DFT results

Task: estimate the DFT-PBEsol result for ZrNb2C3 (P-3m1).
Answer: volume 11.5 Å³ per atom

Q: What does PW91 give for L12 ScAl3?
A: The volume is 17.3 Å³ per atom.

Q: What does MACE-MPA-0 (machine-learned potential) give for PbTiSe3 (P4mm)?
A: The volume is 28.8 Å³ per atom.

Q: What does DFT-r2SCAN give for HfFe4P12 (Im-3)?
A: The volume is 13.5 Å³ per atom.

Measurements on unstrained ZnTe (F-43m) find a volume of 28.22 Å³/atom (diffraction).
Q: What does vdW-DF-C09 give for ZnTe (+2% uniaxial strain along [111])?
A: The volume is 29.3 Å³ per atom.

In experiments on unstrained RuAs2 (Pnnm), the volume is 16.61 Å³/atom (diffraction).
Task: estimate the PET-MAD-S 1.6 (machine-learned potential) result for anduoite (RuAs2) (-1% biaxial strain in the (001) plane).
Answer: volume 16.7 Å³ per atom

Task: estimate the DFT-PBE result for Cd2TeSe (P-4m2).
Answer: volume 33.0 Å³ per atom

Task: estimate the DFT-PBEsol result for C15 SrRh2.
Answer: volume 18.5 Å³ per atom

Q: What does r²SCAN+rVV10 give for spinel Y2CdSe4 (Fd-3m)?
A: The volume is 28.5 Å³ per atom.

Q: What does DFT-PBEsol give for Pb2CdTe3 (P-3m1)?
A: The volume is 31.2 Å³ per atom.

Experiment gives MnO (Fm-3m) a volume of 11.02 Å³/atom (diffraction).
Task: estimate the r²SCAN+U result for MnO (I4cm).
Answer: volume 14.9 Å³ per atom

Task: estimate the DFT-r2SCAN result for YNi2RhPt2 (Cmmm).
Answer: volume 15.9 Å³ per atom

Task: estimate the DFT-r2SCAN result for Nb2Be17 (R-3m).
Answer: volume 8.8 Å³ per atom

Task: estimate the DFT-r2SCAN result for FeCo2Ir2 (R-3m).
Answer: volume 12.7 Å³ per atom

Task: estimate the DFT-HSE06 result for Sr2Lu6O11 (P1).
Answer: volume 13.8 Å³ per atom

Task: estimate the r²SCAN+rVV10 result for tetragonal LaBiOS2.
Answer: volume 22.7 Å³ per atom